First-principles data

In the lab, C6H15ClN4O2 (P1) shows a volume of 8.69 Å³/atom (293 K, diffraction).
Q: What does r2SCAN+rVV10 give for C6H15ClN4O2 (P1, #1)?
A: The cell volume per atom is 8 Å³/atom.